compound	space group	system	theory	result	experiment
HfSi	Cmcm	-	GGA-PBEsol	minimum optical phonon frequency ω_min at the Γ point (imaginary modes negative) 118.1 cm⁻¹; orientation-averaged linear thermal expansion coefficient α_L(300 K) 7.297 ppm/°C; Grüneisen parameter at 300 K 1.607; C_p at 300 K 44.80 J/(mol K); absolute entropy at 298.15 K 54.26 J/(mol K)	-
pyrite-type RuS2	-	external pressure of 3 GPa	r²SCAN	minimum optical phonon frequency ω_min at the Γ point (imaginary modes negative) 179.9 cm⁻¹; orientation-averaged linear thermal expansion coefficient α_L(300 K) 5.924 ppm/°C; Grüneisen parameter at 300 K 1.511; C_p at 300 K 61.98 J/(mol K); absolute entropy at 298.15 K 55.29 J/(mol K)	RuS2 (Pa-3) at ambient pressure: standard entropy = 56.04 J/(mol K) (powder, 298.15 K, adiabatic calorimetry); RuS2 (pyrite type, Pa-3) at ambient pressure: heat capacity = 62.2 J/(mol K) (298 K)
RuTe2	Pa-3	external pressure of 3 GPa	r²SCAN	minimum optical phonon frequency ω_min at the Γ point (imaginary modes negative) 106.7 cm⁻¹; orientation-averaged linear thermal expansion coefficient α_L(300 K) 6.605 ppm/°C; Grüneisen parameter at 300 K 1.495; C_p at 300 K 71.19 J/(mol K); absolute entropy at 298.15 K 95.22 J/(mol K)	RuTe2 (Pa-3) at ambient pressure: heat capacity = 72.42 J/(mol K) (powder, 298.15 K, adiabatic calorimetry), standard entropy = 94.95 J/(mol K) (powder, 298.15 K, adiabatic calorimetry)
Be4CdTe5	I-4m2	-	r²SCAN	minimum optical phonon frequency ω_min at the Γ point (imaginary modes negative) 40.78 cm⁻¹; orientation-averaged linear thermal expansion coefficient α_L(300 K) 7.271 ppm/°C; Grüneisen parameter at 300 K 0.832; C_p at 300 K 217.8 J/(mol K); absolute entropy at 298.15 K 313.4 J/(mol K)	-
CaSrSb	I4/mmm	-	r²SCAN	minimum optical phonon frequency ω_min at the Γ point (imaginary modes negative) 68.37 cm⁻¹; C_p at 300 K 75.45 J/(mol K); absolute entropy at 298.15 K 133.02 J/(mol K)	-
MgGa2PbN4	I-42m	-	PET-OMAD-S (machine-learned potential)	minimum optical phonon frequency ω_min at the Γ point (imaginary modes negative) 126.8 cm⁻¹; orientation-averaged linear thermal expansion coefficient α_L(300 K) 4.502 ppm/°C; Grüneisen parameter at 300 K 0.792; C_p at 300 K 150.72 J/(mol K); absolute entropy at 298.15 K 155.28 J/(mol K)	-
BaH2	Pnma	-	r²SCAN	minimum optical phonon frequency ω_min at the Γ point (imaginary modes negative) 58.82 cm⁻¹; orientation-averaged linear thermal expansion coefficient α_L(300 K) 14.73 ppm/°C; Grüneisen parameter at 300 K 0.999; C_p at 300 K 46.23 J/(mol K); absolute entropy at 298.15 K 57.39 J/(mol K)	heat capacity = 46 J/(mol K) (298 K), standard entropy = 63 J/(mol K) (orthorhombic)
SrAg2S2	P-3m1	-	PET-OMAD-S (machine-learned potential)	minimum optical phonon frequency ω_min at the Γ point (imaginary modes negative) 65.25 cm⁻¹; orientation-averaged linear thermal expansion coefficient α_L(300 K) 22.25 ppm/°C; basal-plane linear expansion coefficient α_⊥ at 300 K 20.20 ppm/°C; linear expansion coefficient α_∥c at 300 K 26.36 ppm/°C; Grüneisen parameter at 300 K 2.255; C_p at 300 K 124.55 J/(mol K)	-
B4P2AsSb	P-4m2	-	PET-OMAD-S (machine-learned potential)	minimum optical phonon frequency ω_min at the Γ point (imaginary modes negative) 118.9 cm⁻¹; orientation-averaged linear thermal expansion coefficient α_L(300 K) 3.442 ppm/°C; basal-plane linear expansion coefficient α_⊥ at 300 K 4.392 ppm/°C; linear expansion coefficient α_∥c at 300 K 1.544 ppm/°C; Grüneisen parameter at 300 K 0.692; C_p at 300 K 134.24 J/(mol K)	-
SnSSe	I2_12_12_1	-	PET-OMAD-S (machine-learned potential)	minimum optical phonon frequency ω_min at the Γ point (imaginary modes negative) 36.31 cm⁻¹; orientation-averaged linear thermal expansion coefficient α_L(300 K) 5.415 ppm/°C; Grüneisen parameter at 300 K 0.159; C_p at 300 K 69.96 J/(mol K); absolute entropy at 298.15 K 118.23 J/(mol K)	-
Sr2AuAs	Fm-3m	-	GGA-PBEsol	minimum optical phonon frequency ω_min at the Γ point (imaginary modes negative) 63.00 cm⁻¹; orientation-averaged linear thermal expansion coefficient α_L(300 K) 17.49 ppm/°C; Grüneisen parameter at 300 K 1.655; C_p at 300 K 100.44 J/(mol K); absolute entropy at 298.15 K 190.44 J/(mol K)	-
Ba2TiTaO6	P4/mmm	-	r²SCAN	minimum optical phonon frequency ω_min at the Γ point (imaginary modes negative) 102.6 cm⁻¹; orientation-averaged linear thermal expansion coefficient α_L(300 K) 7.832 ppm/°C; Grüneisen parameter at 300 K 1.665; C_p at 300 K 207.3 J/(mol K); absolute entropy at 298.15 K 219.4 J/(mol K)	-
Sr2CdO3	P-3m1	-	r²SCAN	minimum optical phonon frequency ω_min at the Γ point (imaginary modes negative) 85.88 cm⁻¹; orientation-averaged linear thermal expansion coefficient α_L(300 K) 12.76 ppm/°C; basal-plane linear expansion coefficient α_⊥ at 300 K 12.13 ppm/°C; linear expansion coefficient α_∥c at 300 K 14.01 ppm/°C; Grüneisen parameter at 300 K 1.752; C_p at 300 K 135.84 J/(mol K)	-
CdZr2Al	P4/mmm	-	r²SCAN	minimum optical phonon frequency ω_min at the Γ point (imaginary modes negative) 91.22 cm⁻¹; orientation-averaged linear thermal expansion coefficient α_L(300 K) 10.05 ppm/°C; Grüneisen parameter at 300 K 1.506; C_p at 300 K 96.64 J/(mol K); absolute entropy at 298.15 K 135.08 J/(mol K)	-
SnHgS2	R3m	-	PET-OMAD-S (machine-learned potential)	minimum optical phonon frequency ω_min at the Γ point (imaginary modes negative) 22.35 cm⁻¹; orientation-averaged linear thermal expansion coefficient α_L(300 K) 7.759 ppm/°C; basal-plane linear expansion coefficient α_⊥ at 300 K 11.28 ppm/°C; linear expansion coefficient α_∥c at 300 K 0.712 ppm/°C; Grüneisen parameter at 300 K 0.590; C_p at 300 K 95.84 J/(mol K)	-
Sc2IrAg	Fm-3m	-	GGA-PBEsol	minimum optical phonon frequency ω_min at the Γ point (imaginary modes negative) 90.99 cm⁻¹; orientation-averaged linear thermal expansion coefficient α_L(300 K) 10.88 ppm/°C; Grüneisen parameter at 300 K 1.926; C_p at 300 K 98.20 J/(mol K); absolute entropy at 298.15 K 149.32 J/(mol K)	-
InAsO4	I41/a	-	GGA-PBEsol	minimum optical phonon frequency ω_min at the Γ point (imaginary modes negative) 119.5 cm⁻¹; orientationally averaged electronic relative permittivity ε_r,∞ 4.832; orientation-averaged linear thermal expansion coefficient α_L(300 K) 8.289 ppm/°C; Grüneisen parameter at 300 K 1.323; C_p at 300 K 111.90 J/(mol K); absolute entropy at 298.15 K 111.00 J/(mol K)	InAsO4 (phase not stated): heat capacity = 119.32 J/(mol K) (298 K)
B5N3As2	Imm2	-	r²SCAN	minimum optical phonon frequency ω_min at the Γ point (imaginary modes negative) 185.4 cm⁻¹; orientation-averaged linear thermal expansion coefficient α_L(300 K) 5.859 ppm/°C; Grüneisen parameter at 300 K 1.433; C_p at 300 K 135.7 J/(mol K); absolute entropy at 298.15 K 93.62 J/(mol K)	-
Sc2SbTe	P4/mmm	-	GGA-PBEsol	minimum optical phonon frequency ω_min at the Γ point (imaginary modes negative) 45.29 cm⁻¹; orientation-averaged linear thermal expansion coefficient α_L(300 K) 12.91 ppm/°C; basal-plane linear expansion coefficient α_⊥ at 300 K 13.25 ppm/°C; linear expansion coefficient α_∥c at 300 K 12.24 ppm/°C; Grüneisen parameter at 300 K 1.697; C_p at 300 K 98.56 J/(mol K)	-
GaVO4	Cmcm	-	PET-OMAD-S (machine-learned potential)	minimum optical phonon frequency ω_min at the Γ point (imaginary modes negative) 143.5 cm⁻¹; orientation-averaged linear thermal expansion coefficient α_L(300 K) 10.57 ppm/°C; Grüneisen parameter at 300 K 1.129; C_p at 300 K 110.22 J/(mol K); absolute entropy at 298.15 K 103.14 J/(mol K)	-
GaB4P4Sb	Imm2	-	GGA-PBEsol	minimum optical phonon frequency ω_min at the Γ point (imaginary modes negative) 98.27 cm⁻¹; orientation-averaged linear thermal expansion coefficient α_L(300 K) 3.014 ppm/°C; Grüneisen parameter at 300 K 0.581; C_p at 300 K 175.6 J/(mol K); absolute entropy at 298.15 K 165.7 J/(mol K)	-
Ca2AuPd	P4/mmm	-	r²SCAN	minimum optical phonon frequency ω_min at the Γ point (imaginary modes negative) 30.62 cm⁻¹; orientation-averaged linear thermal expansion coefficient α_L(300 K) 19.79 ppm/°C; Grüneisen parameter at 300 K 1.919; C_p at 300 K 101.16 J/(mol K); absolute entropy at 298.15 K 181.44 J/(mol K)	-
Al3Ga3P4As2	P3m1	-	r²SCAN	minimum optical phonon frequency ω_min at the Γ point (imaginary modes negative) 51.65 cm⁻¹; orientation-averaged linear thermal expansion coefficient α_L(300 K) 3.775 ppm/°C; Grüneisen parameter at 300 K 0.563; C_p at 300 K 259.4 J/(mol K); absolute entropy at 298.15 K 315.1 J/(mol K)	-
NiSbAs	P2_1/c	-	GGA-PBEsol	minimum optical phonon frequency ω_min at the Γ point (imaginary modes negative) 55.60 cm⁻¹; orientation-averaged linear thermal expansion coefficient α_L(300 K) 9.476 ppm/°C; Grüneisen parameter at 300 K 1.491; C_p at 300 K 72.18 J/(mol K); absolute entropy at 298.15 K 99.51 J/(mol K)	-
Ta2W	I4/mmm	-	PET-OMAD-S (machine-learned potential)	minimum optical phonon frequency ω_min at the Γ point (imaginary modes negative) 141.6 cm⁻¹; orientation-averaged linear thermal expansion coefficient α_L(300 K) 6.367 ppm/°C; Grüneisen parameter at 300 K 1.648; C_p at 300 K 72.90 J/(mol K); absolute entropy at 298.15 K 113.40 J/(mol K)	-
TaSiGe	P4/nmm	-	GGA-PBEsol	minimum optical phonon frequency ω_min at the Γ point (imaginary modes negative) 122.1 cm⁻¹; orientation-averaged linear thermal expansion coefficient α_L(300 K) 7.481 ppm/°C; Grüneisen parameter at 300 K 1.606; C_p at 300 K 68.88 J/(mol K); absolute entropy at 298.15 K 84.75 J/(mol K)	-
Sr2OTe	P4/nmm	-	GGA-PBEsol	minimum optical phonon frequency ω_min at the Γ point (imaginary modes negative) 47.62 cm⁻¹; orientation-averaged linear thermal expansion coefficient α_L(300 K) 13.90 ppm/°C; basal-plane linear expansion coefficient α_⊥ at 300 K 13.98 ppm/°C; linear expansion coefficient α_∥c at 300 K 13.75 ppm/°C; Grüneisen parameter at 300 K 1.342; C_p at 300 K 94.76 J/(mol K)	-
Sc2YN3	P2_1/m	-	GGA-PBEsol	minimum optical phonon frequency ω_min at the Γ point (imaginary modes negative) 145.1 cm⁻¹; orientation-averaged linear thermal expansion coefficient α_L(300 K) 8.493 ppm/°C; Grüneisen parameter at 300 K 1.841; C_p at 300 K 119.88 J/(mol K); absolute entropy at 298.15 K 105.78 J/(mol K)	-
Pd3In	Pm-3m	-	GGA-PBEsol	minimum optical phonon frequency ω_min at the Γ point (imaginary modes negative) 125.4 cm⁻¹; orientation-averaged linear thermal expansion coefficient α_L(300 K) 12.03 ppm/°C; Grüneisen parameter at 300 K 2.399; C_p at 300 K 100.76 J/(mol K); absolute entropy at 298.15 K 153.32 J/(mol K)	-
NbSi4C5	I-4m2	-	GGA-PBEsol	minimum optical phonon frequency ω_min at the Γ point (imaginary modes negative) 124.7 cm⁻¹; orientation-averaged linear thermal expansion coefficient α_L(300 K) 0.631 ppm/°C; Grüneisen parameter at 300 K 0.173; C_p at 300 K 155.2 J/(mol K); absolute entropy at 298.15 K 131.8 J/(mol K)	-
B4PAs2Sb	Pmm2	-	PET-OMAD-S (machine-learned potential)	minimum optical phonon frequency ω_min at the Γ point (imaginary modes negative) 123.1 cm⁻¹; orientation-averaged linear thermal expansion coefficient α_L(300 K) 3.371 ppm/°C; Grüneisen parameter at 300 K 0.659; C_p at 300 K 137.92 J/(mol K); absolute entropy at 298.15 K 130.64 J/(mol K)	-
Ni2CuIn	P4/mmm	-	PET-OMAD-S (machine-learned potential)	minimum optical phonon frequency ω_min at the Γ point (imaginary modes negative) 125.3 cm⁻¹; orientation-averaged linear thermal expansion coefficient α_L(300 K) 12.66 ppm/°C; Grüneisen parameter at 300 K 1.936; C_p at 300 K 96.36 J/(mol K); absolute entropy at 298.15 K 132.36 J/(mol K)	-